With PBEsol+DMFT, we obtain for palladium trifluoride (PdF3) (R-3c) (+5.4% shear deformation between [1-100] and [11-20]) an electronic heat capacity coefficient γ of 12.832 mJ/(mol K²). With r2SCAN meta-GGA, we obtain for GdPtGe2 (gadolinium platinum germanide) (Immm) an energy above hull of 0.0 meV/atom, a cohesive energy of 5.29 eV/atom, a states at Fermi level of 0.27 per eV per atom, an unenhanced Sommerfeld coefficient of 2.56 mJ/(mol K²), a density of 10.57 g/cm³ and a formation energy with spin-orbit coupling of -0.918 eV/atom. Calculations on Ba2NiAgAs2 (barium nickel silver arsenide) (P-6m2) with PBEsol+DMFT yield an electronic heat capacity coefficient γ of 17.442 mJ/(mol K²). With PET-OMAD-S (machine-learned potential), we obtain for 2H-aluminum nitride (AlN) a lowest optical phonon at the zone centre (negative if imaginary) of 225.3 cm⁻¹, a mean linear thermal expansion coefficient at 300 K of 3.350 10⁻⁶/K, a thermal expansion coefficient across the c axis at 300 K of 4.190 10⁻⁶/K, a thermal expansion coefficient along the c axis at 300 K of 1.669 10⁻⁶/K, a mean Grüneisen parameter at 300 K of 0.795 and a heat capacity at constant pressure at 300 K of 30.82 J/(mol K). As measured, AlN (P63mc) has a linear thermal expansion coefficient of 4 10⁻⁶/K (hexagonal, single crystal, whisker), a linear thermal expansion coefficient of 5.3 10⁻⁶/K (wurtzite, in the basal plane, 293 to 1073 K, X-ray diffraction), a linear thermal expansion coefficient of 2.227 10⁻⁶/K (along c, 300 K, handbook value) and a heat capacity of 30 J/(mol K) (wurtzite, 300 K). With r2SCAN meta-GGA, we obtain for Sr3Pt2Ge4 (C2/m) an energy above hull of 17 meV/atom, a cohesive energy of 4.45 eV/atom, a states at Fermi level of 0.31 per eV per atom, an unenhanced Sommerfeld coefficient of 6.48 mJ/(mol K²), a density of 7.08 g/cm³ and a formation energy with spin-orbit coupling of -0.853 eV/atom. With r2SCAN meta-GGA, we obtain for the Zr-Ti compound Zr3Ti (Cmcm) an energy above hull of 63 meV/atom, a cohesive energy of 5.38 eV/atom, a states at Fermi level of 0.81 per eV per atom, an unenhanced Sommerfeld coefficient of 7.60 mJ/(mol K²) and a density of 6.06 g/cm³. Calculations on the Hf-Nb-Pt compound HfNb2Pt (P4_2/mmc) with PBEsol+DMFT yield an electronic heat capacity coefficient γ of 6.368 mJ/(mol K²). With r2SCAN meta-GGA, we obtain for copper dialuminide (CuAl2) (I4/mmm) an energy above hull of 123 meV/atom, a cohesive energy of 3.78 eV/atom, a states at Fermi level of 0.34 per eV per atom, an unenhanced Sommerfeld coefficient of 2.40 mJ/(mol K²) and a density of 4.58 g/cm³. Experimentally, CuAl2 (I4/mcm) has a density of 4.35 g/cm³. Calculations on Ba5Bi3 (P63/mcm) with r2SCAN+rVV10 yield a volume at 300 K of 44.88 Å³/atom, a density at 300 K of 6.08 g/cm³, a static bulk modulus of 25 GPa, a bulk modulus at 0 K of 25 GPa, a bulk modulus at 300 K of 23 GPa and a heat capacity at constant pressure at 300 K of 203.2 J/(mol K). Experimentally, it has a density of 6.31 g/cm³ (Mn5Si3 type, X-ray diffraction). With r2SCAN meta-GGA, we obtain for strontium peroxide (SrO2) (C2/c) an isochoric heat capacity (50 K) of 12.0 J/(mol K), an isochoric heat capacity (100 K) of 32.7 J/(mol K), an isochoric heat capacity (200 K) of 54.3 J/(mol K), an isochoric heat capacity (298 K) of 62.4 J/(mol K), an isochoric heat capacity (600 K) of 70.5 J/(mol K) and an isochoric heat capacity (1000 K) of 73.2 J/(mol K). As measured, SrO2 (I4/mmm) has a heat capacity of 16.5 cal/(mol K) (298.15 K). Calculations on the Fe-Rh-Ga compound FeRh9Ga2 (P4/mmm) with r2SCAN meta-GGA yield an energy above hull of 76 meV/atom, a cohesive energy of 5.17 eV/atom, a states at Fermi level of 0.92 per eV per atom, an unenhanced Sommerfeld coefficient of 25.9 mJ/(mol K²) and a density of 11.36 g/cm³. Calculations on B2 cobalt monosilicide (CoSi) (under uniaxial strain of +0.5% in the [111] direction) with PBEsol+DMFT yield an electronic heat capacity coefficient γ of 6.530 mJ/(mol K²). Measurements on unstrained CoSi (P213) find a Sommerfeld coefficient of 1.3 mJ/(mol K²). With r2SCAN+rVV10, we obtain for Ag2GeTe4 (I-42m) an energy above hull of 96 meV/atom, a cohesive energy of 2.88 eV/atom, a states at Fermi level of 0.77 per eV per atom, an unenhanced Sommerfeld coefficient of 12.74 mJ/(mol K²), a density of 6.27 g/cm³ and a formation energy with spin-orbit coupling of 0.034 eV/atom. Calculations on TiV5 (P-1) with PBEsol+DMFT at 600 K with a fixed double counting yield a magnetic ions' share of the states at the poorer edge of the gap by DMFT, taken as 0 if there is no gap or a wide band sets it of 0.00 % and an electronic heat capacity coefficient by DMFT of 24.18 mJ/(mol K²). With r2SCAN, quasi-harmonic to first order, at constant pressure, with the electrons' part, if any, we obtain for AlTi4N3 MAX phase a heat capacity at constant pressure at 300 K by r2SCAN of 152.8 J/(mol K). Experimentally, it has a heat capacity of 150 J/(mol K) (ceramic, 298 K). Calculations on barium hexafluorostannate (BaSnF6) (R-3) with r2SCAN meta-GGA yield a vibrational entropy (50 K) of 24.0 J/(mol K), a vibrational entropy (100 K) of 72.8 J/(mol K), a vibrational entropy (200 K) of 157.6 J/(mol K), a vibrational entropy (298 K) of 221.6 J/(mol K), a vibrational entropy (600 K) of 348.8 J/(mol K) and a vibrational entropy (1000 K) of 448.0 J/(mol K).